Computed values

Crystal, Space group, Case, experimental value, Method, Remark, Result
Al2 B1 P3, Imm2, -, -, PBEsol, -, mean linear thermal expansion coefficient at 300 K 3.441 10⁻⁶/K; mean Grüneisen parameter at 300 K 0.573; heat capacity at constant pressure at 300 K 115.50 J/(mol K); entropy at 298.15 K 107.46 J/(mol K)
rock-salt LaAs, -, -, -, PBEsol, -, mean linear thermal expansion coefficient at 300 K 9.674 10⁻⁶/K; mean Grüneisen parameter at 300 K 1.477; heat capacity at constant pressure at 300 K 48.92 J/(mol K); entropy at 298.15 K 77.62 J/(mol K)
I1 Na1, Fm-3m, -, "linear thermal expansion coefficient = 45 10⁻⁶/K (295 K, compiled room-temperature measurements), Grüneisen parameter = 1.71 (283 K), heat capacity = 52.1 J/(mol K) (298.15 K, evaluated compilation), standard entropy = 98.53 J/(mol K) (298 K)", PBE, -, mean linear thermal expansion coefficient at 300 K 48.06 10⁻⁶/K; mean Grüneisen parameter at 300 K 1.891; heat capacity at constant pressure at 300 K 53.10 J/(mol K); entropy at 298.15 K 100.64 J/(mol K)
B2 ScAg, -, -, -, PBEsol, -, mean linear thermal expansion coefficient at 300 K 13.29 10⁻⁶/K; mean Grüneisen parameter at 300 K 1.748; heat capacity at constant pressure at 300 K 50.36 J/(mol K); entropy at 298.15 K 83.94 J/(mol K)
rock-salt ScAs, -, -, -, PET-OMAD-S (machine-learned potential), -, mean linear thermal expansion coefficient at 300 K 11.28 10⁻⁶/K; mean Grüneisen parameter at 300 K 1.547; heat capacity at constant pressure at 300 K 47.22 J/(mol K); entropy at 298.15 K 60.12 J/(mol K)
Al2 Ni1 Os1, P4/mmm, -, -, PET-OMAD-S (machine-learned potential), -, mean linear thermal expansion coefficient at 300 K 8.732 10⁻⁶/K; mean Grüneisen parameter at 300 K 1.777; heat capacity at constant pressure at 300 K 89.52 J/(mol K); entropy at 298.15 K 100.88 J/(mol K)
Be1 Te1, F-43m, at 4 GPa, "Be1 Te1 (F-43m) at ambient pressure: linear thermal expansion coefficient = 7.66 10⁻⁶/K (300 K, handbook value)", PBEsol, -, mean linear thermal expansion coefficient at 300 K 5.316 10⁻⁶/K; mean Grüneisen parameter at 300 K 0.761; heat capacity at constant pressure at 300 K 40.04 J/(mol K); entropy at 298.15 K 50.94 J/(mol K)
body-centered cubic Rb, -, -, "linear thermal expansion coefficient = 90 10⁻⁶/K (body-centered cubic), Grüneisen parameter = 1.48 (298 K, from expansion, compressibility and heat capacity), heat capacity = 31.06 J/(mol K) (bcc, 298 K), standard entropy = 18.22 cal/(mol K) (bcc)", LDA, doubtful, mean linear thermal expansion coefficient at 300 K 67.47 10⁻⁶/K; mean Grüneisen parameter at 300 K 1.332; heat capacity at constant pressure at 300 K 27.57 J/(mol K); entropy at 298.15 K 73.10 J/(mol K)
otavite (CdCO3), R-3c, -, "linear thermal expansion coefficient = -2.13 10⁻⁶/K (along a), heat capacity = 82.39 J/(mol K) (G0_2 (calcite type), 298.15 K), standard entropy = 25.2 cal/(mol K) (298 K)", PET-OMAD-S (machine-learned potential), -, mean linear thermal expansion coefficient at 300 K 10.24 10⁻⁶/K; mean Grüneisen parameter at 300 K 1.208; heat capacity at constant pressure at 300 K 82.25 J/(mol K); entropy at 298.15 K 97.95 J/(mol K)
ordered SrSe0.5S0.5, P4/mmm, -, -, PET-OMAD-S (machine-learned potential), -, mean linear thermal expansion coefficient at 300 K 13.42 10⁻⁶/K; mean Grüneisen parameter at 300 K 1.380; heat capacity at constant pressure at 300 K 48.84 J/(mol K); entropy at 298.15 K 75.94 J/(mol K)
stolzite (PbWO4), -, -, "linear thermal expansion coefficient = 26.8 10⁻⁶/K (PbWO4-I, scheelite type, along c, 300 to 450 K), heat capacity = 119.64 J/(mol K) (298 K), standard entropy = 168 J/(mol K) (298 K)", PBEsol, -, mean linear thermal expansion coefficient at 300 K 14.25 10⁻⁶/K; mean Grüneisen parameter at 300 K 1.427; heat capacity at constant pressure at 300 K 120.18 J/(mol K); entropy at 298.15 K 165.24 J/(mol K)
marcasite FeS2, -, -, "heat capacity = 62 J/(mol K) (marcasite), standard entropy = 53.9 J/(mol K) (marcasite, 298.15 K); FeS2 (Pa-3): Grüneisen parameter = 1.47 (298 K, from measured expansion, compressibility, heat capacity); FeS2 (pyrite, Pa-3): linear thermal expansion coefficient = 9.13 10⁻⁶/K (313 K)", PBEsol, -, mean linear thermal expansion coefficient at 300 K 7.160 10⁻⁶/K; mean Grüneisen parameter at 300 K 1.452; heat capacity at constant pressure at 300 K 60.90 J/(mol K); entropy at 298.15 K 50.37 J/(mol K)
zinc-blende GaAs, F-43m, -, "linear thermal expansion coefficient = 5.8 10⁻⁶/K (300 K), Grüneisen parameter = 0.75 (high-temperature value, thermal expansion), heat capacity = 46.8 J/(mol K) (300 K), standard entropy = 15.34 cal/(mol K) (single crystal, 298 K)", PET-OMAD-S (machine-learned potential), -, mean linear thermal expansion coefficient at 300 K 6.289 10⁻⁶/K; mean Grüneisen parameter at 300 K 0.703; heat capacity at constant pressure at 300 K 46.86 J/(mol K); entropy at 298.15 K 67.66 J/(mol K)
AlB2-type MgB2, -, -, "linear thermal expansion coefficient = 8.3 10⁻⁶/K (298 K, approximate value), heat capacity = 11.43 cal/(mol K) (293 K), standard entropy = 8.6 cal/(mol K) (298 K)", PET-OMAD-S (machine-learned potential), -, mean linear thermal expansion coefficient at 300 K 5.306 10⁻⁶/K; mean Grüneisen parameter at 300 K 0.848; heat capacity at constant pressure at 300 K 48.00 J/(mol K); entropy at 298.15 K 33.96 J/(mol K)
fcc Li, -, -, "Li (Im-3m): Grüneisen parameter = 0.9 (298 K), heat capacity = 24.41 J/(mol K), standard entropy = 28 J/(mol K) (298.2 K, heat capacity integration); Li (bcc, Im-3m): linear thermal expansion coefficient = 45 10⁻⁶/K (295 K)", PBEsol, -, mean linear thermal expansion coefficient at 300 K 38.24 10⁻⁶/K; mean Grüneisen parameter at 300 K 0.833; heat capacity at constant pressure at 300 K 23.57 J/(mol K); entropy at 298.15 K 26.68 J/(mol K)
B2 AuZn, -, -, "linear thermal expansion coefficient = 16.4 10⁻⁶/K (293 K), heat capacity = 52.6 J/(mol K) (298 K)", PBEsol, -, mean linear thermal expansion coefficient at 300 K 21.42 10⁻⁶/K; mean Grüneisen parameter at 300 K 3.462; heat capacity at constant pressure at 300 K 52.22 J/(mol K); entropy at 298.15 K 94.44 J/(mol K)
O3 S1 Zn4, P-43m, -, -, PBEsol, -, mean linear thermal expansion coefficient at 300 K 5.286 10⁻⁶/K; mean Grüneisen parameter at 300 K 0.750; heat capacity at constant pressure at 300 K 168.32 J/(mol K); entropy at 298.15 K 197.12 J/(mol K)
zircon-type ScPO4, I41/amd, -, "linear thermal expansion coefficient = 5.5 10⁻⁶/K (zircon, 293 to 1473 K, average over axes, high-temperature XRD), linear thermal expansion coefficient = 8.4 10⁻⁶/K (zircon, along c, 293 to 1473 K, high-temperature XRD), heat capacity = 93.05 J/(mol K) (298 K)", PET-OMAD-S (machine-learned potential), -, mean linear thermal expansion coefficient at 300 K 5.090 10⁻⁶/K; thermal expansion coefficient across the c axis at 300 K 4.249 10⁻⁶/K; thermal expansion coefficient along the c axis at 300 K 6.774 10⁻⁶/K; mean Grüneisen parameter at 300 K 0.888; heat capacity at constant pressure at 300 K 99.00 J/(mol K); entropy at 298.15 K 84.84 J/(mol K)
Al4 N1 P3, P-43m, -, -, PBEsol, -, mean linear thermal expansion coefficient at 300 K 3.516 10⁻⁶/K; mean Grüneisen parameter at 300 K 0.581; heat capacity at constant pressure at 300 K 158.72 J/(mol K); entropy at 298.15 K 151.84 J/(mol K)
bcc Ta, -, -, "linear thermal expansion coefficient = 6.5 10⁻⁶/K (body-centered cubic), Grüneisen parameter = 1.75 (293 K, from expansion), heat capacity = 25.7 J/(mol K) (bcc, 293 K), standard entropy = 9.9 cal/(mol K) (298 K)", PET-OMAD-S (machine-learned potential), -, mean linear thermal expansion coefficient at 300 K 7.908 10⁻⁶/K; mean Grüneisen parameter at 300 K 1.839; heat capacity at constant pressure at 300 K 24.66 J/(mol K); entropy at 298.15 K 43.36 J/(mol K)
fcc Pb, -, at 4 GPa, "Pb (Fm-3m) at ambient pressure: linear thermal expansion coefficient = 29 10⁻⁶/K (293 K, selected literature value), Grüneisen parameter = 2.74, heat capacity = 26 J/(mol K) (273 K), standard entropy = 15.6 cal/(mol K) (298 K)", PET-OMAD-S (machine-learned potential), -, mean linear thermal expansion coefficient at 300 K 22.86 10⁻⁶/K; mean Grüneisen parameter at 300 K 2.792; heat capacity at constant pressure at 300 K 26.20 J/(mol K); entropy at 298.15 K 59.47 J/(mol K)
Hf4Ni4Sn3Ge, P-43m, -, -, PBEsol, -, mean linear thermal expansion coefficient at 300 K 7.934 10⁻⁶/K; mean Grüneisen parameter at 300 K 1.566; heat capacity at constant pressure at 300 K 285.2 J/(mol K); entropy at 298.15 K 390.0 J/(mol K)
Ag3 Mg4 Tl1, Im-3m, -, -, PBEsol, -, mean linear thermal expansion coefficient at 300 K 24.12 10⁻⁶/K; mean Grüneisen parameter at 300 K 2.193; heat capacity at constant pressure at 300 K 201.36 J/(mol K); entropy at 298.15 K 327.12 J/(mol K)
2H-AlN, -, -, "linear thermal expansion coefficient = 4.3 10⁻⁶/K (ceramic, 298 to 673 K, 99.8% pure), heat capacity = 30.2 J/(mol K) (ceramic, 300 K), standard entropy = 20.2 J/(mol K) (298.15 K, evaluated compilation)", PET-OMAD-S (machine-learned potential), -, mean linear thermal expansion coefficient at 300 K 3.438 10⁻⁶/K; mean Grüneisen parameter at 300 K 0.819; heat capacity at constant pressure at 300 K 30.76 J/(mol K); entropy at 298.15 K 21.12 J/(mol K)
B1 RbCl, -, -, "linear thermal expansion coefficient = 35.5 10⁻⁶/K (rocksalt, 293 K), Grüneisen parameter = 1.45 (300 K), heat capacity = 51.6 J/(mol K) (rock salt, 298 K), standard entropy = 96 J/(mol K) (cubic, 298 K)", PBEsol, -, mean linear thermal expansion coefficient at 300 K 37.63 10⁻⁶/K; mean Grüneisen parameter at 300 K 1.623; heat capacity at constant pressure at 300 K 51.68 J/(mol K); entropy at 298.15 K 95.18 J/(mol K)
CsCl-type CsBr, Pm-3m, -, "linear thermal expansion coefficient = 48 10⁻⁶/K (cubic, single crystal), Grüneisen parameter = 2 (283 K), heat capacity = 52.2 J/(mol K) (298.15 K), standard entropy = 113.1 J/(mol K) (298 K)", PBEsol, -, mean linear thermal expansion coefficient at 300 K 49.95 10⁻⁶/K; mean Grüneisen parameter at 300 K 2.220; heat capacity at constant pressure at 300 K 54.46 J/(mol K); entropy at 298.15 K 114.20 J/(mol K)
galena (PbS), -, -, "linear thermal expansion coefficient = 20.27 10⁻⁶/K (rock salt), heat capacity = 49.5 J/(mol K) (298 K), standard entropy = 91.3 J/(mol K) (cubic, 298 K)", PBEsol, -, mean linear thermal expansion coefficient at 300 K 20.04 10⁻⁶/K; heat capacity at constant pressure at 300 K 50.36 J/(mol K); entropy at 298.15 K 89.68 J/(mol K)
rock-salt SrTe, Fm-3m, -, -, PET-OMAD-S (machine-learned potential), -, mean linear thermal expansion coefficient at 300 K 14.07 10⁻⁶/K; mean Grüneisen parameter at 300 K 1.234; heat capacity at constant pressure at 300 K 49.70 J/(mol K); entropy at 298.15 K 92.08 J/(mol K)
face-centered cubic Pt, -, -, "linear thermal expansion coefficient = 9 10⁻⁶/K (fcc, 293 K), Grüneisen parameter = 2.54 (derived from expansion, compressibility and heat capacity), heat capacity = 25.9 J/(mol K) (298.15 K, evaluated compilation), standard entropy = 9.95 cal/(mol K) (Ag type (fcc), 298 K)", PBE, -, mean linear thermal expansion coefficient at 300 K 9.491 10⁻⁶/K; mean Grüneisen parameter at 300 K 2.636; heat capacity at constant pressure at 300 K 26.04 J/(mol K); entropy at 298.15 K 42.68 J/(mol K)
hexagonal MoP, -, at 4 GPa, -, PET-OMAD-S (machine-learned potential), -, mean linear thermal expansion coefficient at 300 K 5.976 10⁻⁶/K; thermal expansion coefficient across the c axis at 300 K 7.959 10⁻⁶/K; thermal expansion coefficient along the c axis at 300 K 2.009 10⁻⁶/K; mean Grüneisen parameter at 300 K 1.641; heat capacity at constant pressure at 300 K 42.22 J/(mol K); entropy at 298.15 K 40.74 J/(mol K)
Rh1 Zn1, Pm-3m, -, -, PBEsol, -, mean linear thermal expansion coefficient at 300 K 10.73 10⁻⁶/K; mean Grüneisen parameter at 300 K 2.136; heat capacity at constant pressure at 300 K 48.86 J/(mol K); entropy at 298.15 K 64.54 J/(mol K)
tetragonal BaWO4, -, -, "linear thermal expansion coefficient = 10.95 10⁻⁶/K (single crystal, in the basal plane, 303.15 to 1423.15 K, dilatometry), heat capacity = 133.8 J/(mol K) (298 K), standard entropy = 154.1 J/(mol K) (298 K)", PET-OMAD-S (machine-learned potential), -, mean linear thermal expansion coefficient at 300 K 12.24 10⁻⁶/K; mean Grüneisen parameter at 300 K 1.115; heat capacity at constant pressure at 300 K 118.68 J/(mol K); entropy at 298.15 K 158.10 J/(mol K)